Simulation summary

SrRhSi3 in I4mm / r²SCAN / magnetic moment: 0.00 μB per atom
beta-MgPd3 / GGA-PBEsol / density of states within about 0.2 eV of the Fermi level: 0.926 states/eV per atom / mean Fermi velocity: 3.354 10⁵ m/s / Drude plasma energy (mean over directions): 5.991 eV / resistivity times mean free path, ρλ (mean over directions): 7.625 10⁻¹⁶ Ω m²
sphene (calcium titanosilicate) in C2/c, no. 15 / G0W0 from r²SCAN, before the exciton / computed band gap by G0W0, before the exciton: 5.39 eV
Br3 Cl1 Li2 O4 in P2, no. 3 / r²SCAN+rVV10 (remark: without LO-TO splitting) / highest zone-center phonon: 1150 cm⁻¹
Ca2 Ga1 Ni5 in P-3m1, no. 164 / r²SCAN+rVV10 / density: 5.44 g/cm³ / energy above competing phases: 61 meV/atom / cohesive energy: 4.18 eV/atom / states at Fermi level: 0.69 per eV per atom
Ga1 N2 Sc1 in R3m, no. 160 / GGA-PBEsol / lowest optical phonon at the zone centre (negative if imaginary): 124.1 cm⁻¹ / mean lattice thermal conductivity at 300 K: 52.58 W/(m K) / lattice thermal conductivity across the c axis at 300 K: 60.86 W/(m K) / lattice thermal conductivity along the c axis at 300 K: 36.02 W/(m K) / mean lattice thermal conductivity at 300 K with a single isotope of each element: 54.47 W/(m K)
3R-niobium(IV) sulfide in R3m, no. 160, 2D slab, 1-layer / PBE+D3(BJ) / cleavage energy: 0.54 J/m²
Hf1 N1 W1 in P3m1, no. 156 / PW91 / formation energy: -0.69 eV per atom
Zr2Ag in I4/mmm / GGA-PBE / formation energy: -0.12 eV per atom
WSe2, doped with 10^20.35 cm⁻³ Nb, grown at 800 °C with anion share 0.6 and 10^−4 bar of hydrogen, annealed at 675 °C / VASP (PBEsol with hybrid band edges) / log10 of the holes per cm³: 20.35 / acceptor level: 0.139 eV / log10 of the solubility per cm³: 20.59 / supersaturation: -0.116 eV
clausthalite (lead monoselenide) / LDA / bulk modulus: 59 GPa; vs measured: bulk modulus 47.7 GPa (cubic, from single-crystal elastic constants)
Re2 W3 in R-3m, no. 166 / GGA-PBEsol (remark: without LO-TO splitting) / highest zone-center phonon: 184 cm⁻¹
Cu1 In5 La3 in P-62m, no. 189 / GGA-PBEsol / density: 7.50 g/cm³ / states at Fermi level: 0.51 per eV per atom
body-centered cubic molybdenum, shear strain of +3% between the [110] and [001] directions / r²SCAN / density of states within about 0.2 eV of the Fermi level: 0.561 states/eV per atom / mean Fermi velocity: 8.436 10⁵ m/s / Drude plasma energy (mean over directions): 8.728 eV / resistivity times mean free path, ρλ (mean over directions): 6.156 10⁻¹⁶ Ω m² / energy relative to the unstrained cell: 4.852 meV/atom / shear stress: 3.114 GPa; vs measured: Mo (Im-3m): product of resistivity and mean free path 6.2 10⁻¹⁶ Ω m² (film, 295 K, by Fuchs' model, Fuchs-Sondheimer fit of resistivity against thickness); unstrained Mo (Im-3m): plasma energy 5.78 eV (from infrared Drude fit, optical)
Pt1 Se2 Tl2 in Pbam, no. 55 / r²SCAN / formation energy: -0.46 eV per atom
CaCdSi2P4 in I-4 / r²SCAN / formation energy: -0.48 eV per atom
Ac1 Ba1 Hf1 O6 Sc1 in R3, no. 146 / HSE06 / computed least direct gap: 5.63 eV / density: 8.02 g/cm³
dibismuth triselenide in R-3c, no. 167 / r²SCAN / magnetic moment: 0.00 μB per atom
Nb2 Pd1 Te6 in C2/m, no. 12 / r²SCAN+rVV10 / share of sunlight that a flat surface absorbs: 56 % / plasmonic quality −ε1/ε2 at 633 nm: 0.00 / reflectance at 633 nm: 44 % / transmittance of daylight through a film 10 nm thick: 31 % / contrast of the reflectance between polarisations at 633 nm: 6 points / mean ε2 of the transitions between bands from 800 to 2500 nm: 13.5
zincblende zinc monoxide / r²SCAN / hole mass (harmonic mean over directions): 0.512 m_e; vs measured: ZnO (P63mc): hole mass 0.59 m_e (overall value)
B2 Cs1 O6 V1 in Cc, no. 9 / r²SCAN / electronic permittivity: 3.24 / lowest optical vibration at Γ: 36 cm⁻¹ / highest vibration at Γ, with the longitudinal shift: 1478 cm⁻¹
Cd3PI3 in Pm / HSE06 / computed least direct gap: 2.31 eV
diniobium pentoxide in C2/m, no. 12 / r²SCAN+rVV10 / computed band gap: 3.08 eV; vs measured: Nb2O5 (phase not stated): band gap 3.41 eV
Be1 Cd1 F4 in I41/amd, no. 141 / r²SCAN / volume: 11.8 Å³ per atom
Br2 K1 Na1 in P4/mmm, no. 123 / GGA-PBEsol / density: 2.962 g/cm³ / mean distance to the nearest neighbour: 3.144 Å / mean distance from Na to its 6 nearest neighbours: 3.145 Å / mean distance from K to its 6 nearest neighbours: 3.145 Å
S1 Sb2 Se1 Te1, 2D slab, bilayer, one layer rotated by 180°, Te directly above Sb / HSE03 / computed band gap: 0.43 eV
lead thiohypodiphosphate in P21/c, no. 14 / r²SCAN / density: 4.65 g/cm³ / energy above competing phases: -50 meV/atom / cohesive energy: 3.56 eV/atom; vs measured: density 4.78 g/cm³ (monoclinic)
Rb2MnCl5 in Cmcm / r²SCAN+U+rVV10 / density: 2.94 g/cm³ / energy above competing phases: 37 meV/atom
bismuth sesquioxide in Pnma, no. 62 / GGA-PBE / magnetic moment: 0.00 μB per atom
Na2Pt2In in C2/c / r²SCAN / formation energy: -0.38 eV per atom
rocksalt barium monoselenide, biaxially strained by -0.75% in the (001) plane / PET-MAD-S 1.6+D3(BJ) (machine-learned potential) / volume: 35.5 Å³ per atom; vs measured: unstrained BaSe (Fm-3m): volume 35.94 Å³/atom (diffraction)
HfVS4 in C2/m / r²SCAN / magnetic moment: 0.17 μB per atom